Calculated properties

crystal	space group	case	functional	result	experimental value
Ca₂Pt₄Ga₃Ge	P-4m2	-	r2SCAN meta-GGA	intensity reflection coefficient at 450 nm 57 %; intensity reflection coefficient at 550 nm 68 %; intensity reflection coefficient at 633 nm 69 %; intensity reflection coefficient at 650 nm 70 %	-
Ag2UO2(PO4)2	C2/m	-	r2SCAN shifted to the HSE06 gap	computed absorption onset relative to the band gap 0.11 eV; absorption threshold for vertical transitions at α = 10 μm⁻¹ 2.30 eV; direct contribution to the absorption coefficient at 589 nm 0.00 per μm; ideal solar cell efficiency for a 0.5 μm thick absorber with direct absorption only 15.4 %	-
HfTiTe₆	Pm	-	r2SCAN+D3(BJ)	average DOS within approximately ±0.4 eV of the Fermi level 0.285 states/eV per atom; highest Γ-point phonon frequency of the simulation cell 258.7 cm⁻¹; formation energy referenced to the P21/m phases of HfTe₃ and TiTe₃ 3.780 meV atom⁻¹	-
C₁₃H₁₅N₅O₂S	P-1	-	r2SCAN+rVV10	conduction-band effective mass at 5° from the a axis 8.1 mₑ; conduction-band effective mass 7° off the ac-plane normal 12 mₑ	-
junction between AlSb₀.₄₃₇₅As₀.₅₆₂₅ and Al₀.₃₇₅Ga₀.₆₂₅As₀.₅Sb₀.₅, strained to InP (001)	-	-	HSE06 + SOC	conduction band offset (Al0.375Ga0.625As0.5Sb0.5 relative to AlSb0.4375As0.5625) -0.017 eV; valence band offset (AlSb0.4375As0.5625 relative to Al0.375Ga0.625As0.5Sb0.5) -0.333 eV; computed bandgap of AlSb0.4375As0.5625 1.553 eV; computed bandgap of Al₀.₃₇₅Ga₀.₆₂₅As₀.₅Sb₀.₅ 1.203 eV	-
Co₃Ni₂Ag₃	Cmmm	-	N12	magnetic moment 0.73 μB/atom	-
LiCuO2	C2/m	-	r2SCAN meta-GGA	magnetic moment 0.00 μB/atom	-
CrThS3	Pnma	-	r2SCAN meta-GGA	modulus of the Cr atomic spin moment with SO coupling 3.26 μ_B	-
MnCrNbO6	P42nm	-	r2SCAN+U shifted to the HSE06 gap	refractive index for 589 nm light polarised normal to the c axis 2.62; RI at 589 nm (along c) 2.78	-
Mg₅AgAu₂	Pbam	-	r2SCAN meta-GGA	intensity reflection coefficient at 450 nm 77 %; intensity reflection coefficient at 550 nm 79 %; intensity reflection coefficient at 633 nm 84 %; intensity reflection coefficient at 650 nm 85 %	-
CoPt₄Ni₃	I4/mmm	at 4.5 gigapascals	optPBE-vdW	magnetic moment 0.65 μB/atom	-
hexagonal CsMnF₃	P6₃/mmc	-	r2SCAN+U	per-atom electron population of the occupied Cs(5p) states 6.0; cesium 5p band centre (filled states only, valence band top at zero) -6.69 eV; per-atom electron population of the occupied Mn(3d) states 5.1; manganese 3d band centre (filled states only, valence band top at zero) -1.62 eV; per-atom electron population of the occupied F(2p) states 5.8; fluorine 2p band centre (filled states only, valence band top at zero) -3.62 eV	-
α-GaN	-	-	r2SCAN+rVV10	Debye-averaged speed of sound 4.77 km s⁻¹; maximum speed of sound in any direction 8.11 km s⁻¹; speed of the slowest acoustic mode in its slowest direction 3.98 km s⁻¹; characteristic acoustic impedance of the polycrystalline material 46.6 MRayl; Cahill's glass limit of the phonon thermal conductivity at 300 K 1.38 W m⁻¹ K⁻¹	mean speed of sound = 4.939 km/s (single crystal, average of measured single-crystal elastic constants)
Pt₂TlSn	Pmmn	-	r2SCAN meta-GGA	per-atom electron population of the occupied Sn(5s) states 1.4; Sn 5s-band center vs. EF (occupied states) -7.80 eV; per-atom electron population of the occupied Sn(5p) states 2.4; Sn 5p-band center vs. EF (occupied states) -3.97 eV	-
Hf₃Zr₅N₈	R-3m	-	r2SCAN meta-GGA	E_f -1.94 eV per atom	-
PbZr2O2	I4/mmm	(102) surface	DFT (PBEsol)	surface energy 1.08 J/m²	-